First-principles data

## largely disordered Pb gate electrode on amorphous Al$_{2}$O$_{3}$, with 4.5 interfacial O atoms per nm²
r2SCAN results
remark: a learned potential made the glass; this method failed its lab check
effective work function of the metal on the dielectric: 4.897 eV

## A15 V3Pd [Pm-3n]
PBEsol results
volume per atom: 13 Å³ per atom
measured: volume 14.07 Å³/atom (diffraction)

## tetragonal Hf$_{3}$BN$_{5}$ [P4/ncc]
r2SCAN results
volume per atom: 10 Å³ per atom

## F-43m ZnSe(110) on Pca21 Bi2MoO6(100)
r2SCAN+rVV10 results
work of separation per unit area: 0.689 J m-2
shortest nearest-neighbour distance across the interface: 1.99 Å
interfacial dipole shift: 0.763 eV

## tetragonal Hg$_{4}$BeSe$_{5}$ [I$\bar{4}$]
r2SCAN + spin-orbit coupling results
remark: The undoped crystal's own electrons and holes change the coefficient by 10 μV/K or more up to 10¹⁹ per cm³ at 300 K, up to 10¹⁹ at 600 K and up to 10²⁰ at 900 K, and the second set's often at heavier doping and lower temperature too. Those values, of which some even have their sign reversed, hang on the gap, and on giving electrons and holes the same relaxation time. r2SCAN usually makes a gap too narrow. HSE06 gives these bands a gap of 0.50 eV
undoped electrical conductivity over relaxation time along the a axis at 300 K: 0.22 ×10¹⁸ per Ω m s
undoped electrical conductivity over relaxation time along the a axis at 600 K: 0.86 ×10¹⁸ per Ω m s
undoped electrical conductivity over relaxation time along the a axis at 900 K: 1.9 ×10¹⁸ per Ω m s
intrinsic σ/τ along c at 300 K: 0.20 ×10¹⁸ per Ω m s
intrinsic σ/τ along c at 600 K: 0.82 ×10¹⁸ per Ω m s
intrinsic σ/τ along c at 900 K: 1.8 ×10¹⁸ per Ω m s

## MgNb2Co2 [P4/mbm]
r2SCAN results
bulk modulus: 147 GPa

## hexagonal ScS(11$\bar{2}$0) [P6$_{3}$/mmc], 7.2 Å thin film
r2SCAN results
DOS within ~0.4 eV of E$_{F}$: 0.662 states/eV per atom

## AgCuAl2O4 [P-6m2]
HSE06 results
computed band gap E$_{g}$: 2.3 eV

## monoclinic Rh$_{3}$Pd$_{2}$B$_{2}$ [C2/m]
r2SCAN results
4d orbital population per Rh atom (occupied states): 8.2
mean energy of the filled rhodium 4d states measured from the Fermi level: -2.92 eV
4d orbital population per Pd atom (occupied states): 9.2
mean energy of the filled palladium 4d states measured from the Fermi level: -3.07 eV
2p orbital population per B atom (occupied states): 2.3
mean energy of the filled boron 2p states measured from the Fermi level: -4.79 eV

## monoclinic Y$_{2}$MnFeGe$_{2}$C [Cm]
r2SCAN results
net magnetization: 0.090 T
spin polarisation P(E$_{F}$): 20 %

## monoclinic LiNiOF$_{2}$ [P2$_{1}$/c]
r2SCAN+U results
electric field gradient V$_{zz}$ at Li: -0.108 ×10²¹ V/m²
EFG asymmetry (Li): 0.87
absolute value of the nuclear quadrupole coupling constant of lithium: 0.105 MHz
highest Li NQR frequency: 0.058 MHz
electric field gradient V$_{zz}$ at O: 29.7 ×10²¹ V/m²
EFG asymmetry (O): 0.25

## orthorhombic La$_{2}$Pt$_{5}$Ga$_{4}$ [Fmmm]
r2SCAN results
elastic constant C$_{44}$: 49.5 GPa
elastic constant C$_{55}$: 58.9 GPa
elastic constant C$_{66}$: 41.7 GPa

## diamond cubic Si(100) [Fd$\bar{3}$m]
the study of adsorption in HSE06 (starting from r2SCAN's structures) results
adsorption energy E$_{ads}$ of H at the HSE06 level: -0.90 eV

## orthorhombic HfAuZn$_{2}$ [Immm]
LDA results
computed band gap E$_{g}$: 0.0 eV

## monoclinic Cu$_{2}$GaTeS$_{2}$ [Cc]
r2SCAN results
electric field gradient V$_{zz}$ at Ga: -3.38 ×10²¹ V/m²
EFG asymmetry (Ga): 0.61
absolute value of the nuclear quadrupole coupling constant of gallium: 14.0 MHz
highest Ga NQR frequency: 7.42 MHz
electric field gradient V$_{zz}$ at Te: -19.5 ×10²¹ V/m²
EFG asymmetry (Te): 0.68

## tetragonal Hf$_{2}$TiPd$_{2}$Al$_{5}$ [P4/mbm]
r2SCAN results
average atomic basin volume of hafnium from Bader analysis: 15.8 Å^3
average atomic basin volume of titanium from Bader analysis: 13.7 Å^3
average atomic basin volume of palladium from Bader analysis: 26.1 Å^3
average atomic basin volume of aluminum from Bader analysis: 14.1 Å^3

## orthorhombic MnPd$_{3}$Cu$_{4}$ [Immm]
PBEsol+DMFT at 600 K with a fixed double counting, paramagnetic results
paramagnetic DMFT band gap: 0.0 eV
maximum DMFT instantaneous local moment √⟨m_z²⟩: 4.11 μB
DMFT long-time local moment along one axis in the paramagnetic state, maximum over sites: 4.02 μB

## Heusler MnRh2Sn [Fm-3m]
PBEsol+SOC results
DOS within ~0.2 eV of E$_{F}$: 0.524 states/eV per atom
largest local spin magnetic moment μ$_{spin}$: 3.761 μB
magnitude of the largest atomic orbital magnetic moment: 0.021 μB

## hexagonal TaSi$_{2}$(0001)/hexagonal MoS$_{2}$(0001) contact
r2SCAN+rVV10 with HSE06 band edges results
remark: this method failed a lab check: a barrier's change between two metals on one substrate
Φ$_{Bn}$: 0.509 eV
Φ$_{Bp}$: 0.938 eV

## tetragonal V$_{5}$W$_{3}$Pd$_{4}$ [I4mm], I4mm ordering, 67% unlike pairs
AM05 results
remark: doubtful: it includes the strain energy of another functional's geometry
ΔH$_{f}$: -0.1 eV atom⁻¹

## rhombohedral MnCr$_{2}$TiO$_{6}$ [R3]
r2SCAN+U results
average atomic basin volume of manganese from Bader analysis: 9.6 Å^3
average atomic basin volume of chromium from Bader analysis: 7.8 Å^3
average atomic basin volume of titanium from Bader analysis: 7.0 Å^3
average atomic basin volume of oxygen from Bader analysis: 11.7 Å^3

## monoclinic Ca$_{5}$GaBr$_{5}$ [C2/m]
HSE06 results
computed band gap E$_{g}$: 1.1 eV

## tetragonal MnCoAl$_{2}$ [I4/mmm]
r2SCAN results
worst-axis ρ$_{0λ}$: 26.2 ×10⁻¹⁶ Ω m²

## monoclinic Ti(SO$_{3}$)$_{2}$ [P2$_{1}$/c]
r2SCAN+U results
volume per atom: 13 Å³ per atom

## BaAgGa3 [I4mm]
r2SCAN results
lowest zone-center optical phonon frequency (negative if imaginary): 65.78 cm⁻¹

## tetragonal Tc$_{4}$Si$_{7}$ [P$\bar{4}$c2]
r2SCAN shifted to the HSE06 gap results
computed absorption edge offset above E$_{g}$: 0.13 eV
photon energy hν at the 10 per micron onset of direct absorption: 2.12 eV
direct-transition absorption coefficient α(589 nm): 8.4 per μm
theoretical maximum power conversion efficiency of a 0.5 μm thick solar cell from direct absorption: 23.6 %

## Ca10Si3O12(SO4)3F2 [P-6]
r2SCAN results
electron band mass: 0.55 m_0

## hexagonal Ca$_{6}$Ir$_{5}$Al$_{7}$ [P6$_{3}$/mcm]
r2SCAN results
plasma energy ħω_p: 2.13 eV
r.m.s. Fermi speed: 2.06 ×10⁵ m/s
product of resistivity and mean free path: 25.0 ×10⁻¹⁶ Ω m²
minimum plasma energy ħω_p: 2.12 eV
maximum Drude plasma frequency: 2.14 eV
product of bulk resistivity and mean free path (ρ$_{0λ}$) along the optimal axis: 24.6 ×10⁻¹⁶ Ω m²

## monoclinic Sr$_{4}$Ag$_{2}$HgCd$_{3}$V$_{6}$O$_{24}$(110) [C2/c]
r2SCAN results
remark: perhaps lowered by a distortion
E$_{surf}$: 0.9 J m-2

## V7Sn [I4/mmm], (001) surface, ending in VSn over 2 V and, on the other side, ending in 2 V over 2 V and 2 V
r2SCAN results
mean surface excess energy per unit area: 1.71 J m-2
average isotropic surface stress (positive = tensile): 2.0 N/m

## monoclinic C$_{13}$H$_{20}$N$_{2}$O$_{5}$ [C2/c]
r2SCAN+rVV10 results
electric field gradient V$_{zz}$ at N: -9.32 ×10²¹ V/m²
EFG asymmetry (N): 0.28
absolute value of the nuclear quadrupole coupling constant of nitrogen: 4.61 MHz
highest N NQR frequency: 3.78 MHz

## P2/c MgWO4(010) on P63/mmc BaNiO3(11-20)
r2SCAN+rVV10 results
work of separation per unit area: 1.15 J m-2
shortest nearest-neighbour distance across the interface: 2.10 Å
interfacial dipole shift: 0.75 eV